[r²SCAN+D3(BJ)] 1T-tin diselenide, (10-10)-plane biaxial strain: +0.75%: calculated min. direct gap = 1.464 eV [observed: unstrained SnSe2 (P-3m1): smallest direct gap 1.62 eV (optical measurement)]
[hybrid DFT (HSE06)] monoclinic BiCaSe3 (C2/m): lowest Γ-point phonon frequency excluding acoustic modes (imaginary reported as negative) = -29.11 cm^-1